* HfSc2P2 (P4/mbm, #127): r²SCAN states at Fermi level with spin-orbit coupling 0.49 per eV per atom, cohesive energy with spin-orbit coupling 5.46 eV/atom
* Ag2EuSiS4 (I222, #23): r²SCAN distance to the next valence band of its spin 0.00 eV, distance to the valence top of the other spin 0.34 eV
* Bi2RuKO6 (R3, #146), (0001) plane strained biaxially by -2.4%: r²SCAN magnetic moment 0.27 μB per atom
* In2GdO4 (R-3m, #166): r²SCAN volume 14.9 Å³ per atom
* Ir7Fe (Fm-3m, #225): time-dependent r2SCAN main peak of electron energy loss by TDDFT 33.9 eV
* Ni3MnZr2 (P6_3/mmc, #194): r²SCAN bulk modulus 153 GPa
* tetragonal tungsten bronze Ta5LaK2O15: r²SCAN gap slope with pressure 16.1 meV/GPa, calculated gap slope with log volume -2.91 eV, calculated least direct gap slope with log volume -2.30 eV, hydrostatic bulk modulus 181 GPa
* C6H6ClO2PSn (P-1, #2): r2SCAN+rVV10 shear modulus 6.8 GPa, Young's modulus 17.6 GPa, Poisson ratio 0.31, density 2.39 g/cm³, hydrostatic bulk modulus 13.8 GPa, universal anisotropy index 3.5
* gray selenium, (10-10) plane strained biaxially by -1.5%: r2SCAN+D3(BJ) lowest optical phonon at the zone centre (negative if imaginary) 107.7 cm⁻¹
* TaTiNbAu (P4mm): r²SCAN formation energy -0.17 eV per atom
* AuCo4Sc (F-43m, #216): r²SCAN lowest optical phonon at the zone centre (negative if imaginary) 104.2 cm⁻¹
* BiEuFr (P4/nmm, #129): r2SCAN+rVV10 energy above hull 0.0 meV/atom, density 6.71 g/cm³, formation energy with spin-orbit coupling -0.825 eV/atom
* BeHgTe2 (I-42d, #122), neutral mercury vacancy, Hg-rich growth conditions: r2SCAN+rVV10 formation energy 1.61 eV
* rhombohedral Al4C3 (R-3m), temperature: 300: HSE lattice thermal conductivity along c at 300 K by the Boltzmann equation in HSE06 28.85 W/(m K)
* Ni2PtIrW2 (P4mm, #99): GGA-PBEsol shear modulus (Hill average) 120.8 GPa, Young's modulus (Hill average) 318.3 GPa, elastic constant C11 494.2 GPa, elastic constant C12 159.4 GPa, elastic constant C13 229.9 GPa, elastic constant C33 389.4 GPa
* C16H8S3 (Pmn2_1, #31): r2SCAN+rVV10 energy above hull 166 meV/atom, cohesive energy 5.53 eV/atom, density 1.66 g/cm³
* rutile cobalt fluoride: r2SCANh spin moment of Co 2.63 μB; vs measured: ordered moment 2.57 μB (for Co, at a low temperature)
* NiAl(001)/GaAs(001) heterojunction with O replacing As at the interface, sheet concentration of 1.56×10¹⁴ atoms/cm²: HSE (remark: an idealized interface; the same calculation in r2SCAN failed its lab check on Si and Ge) electron barrier 0.80 eV, hole barrier 0.55 eV
* VTlFr2F6 (R-3m, #166): r2SCAN+U shifted to the HSE06 gap refractive index at long wavelengths 1.64, electronic permittivity 2.68, refractive index at 589 nm 1.65, Abbe number 56, onset of direct absorption at 1 per μm 5.47 eV, calculated onset above band gap 1.79 eV
* Sc4P3Bi (Pm-3m, #221): SOGGA11 formation energy -1.42 eV per atom
* orthorhombic strontium digermanide: G0W0 from r2SCAN calculated least direct gap by G0W0, before the exciton 1.18 eV
* Y3RhPt2In2Sn (Amm2): r²SCAN shear modulus 42.8 GPa, Young's modulus 114 GPa, Poisson ratio 0.33, density 9.55 g/cm³, hydrostatic bulk modulus 110 GPa, universal anisotropy index 0.44
* ordered Sr0.5Ca0.5AgZn (P-3m1, #164): r²SCAN plasma frequency 5.39 eV, rms Fermi velocity 7.09 ×10⁵ m/s, resistivity times mean free path 13.4 ×10⁻¹⁶ Ω m², lowest plasma frequency 3.06 eV, highest plasma frequency 6.23 eV, resistivity times mean free path along best axis 10.4 ×10⁻¹⁶ Ω m²
* BiNiIn2AgSb (C2, #5): r2SCAN+rVV10 volume 21.6 Å³ per atom